The first ionization energy is 6.11 eV for erbium, 7.34 eV for tin, 5.86 eV for terbium and 5.79 eV for indium.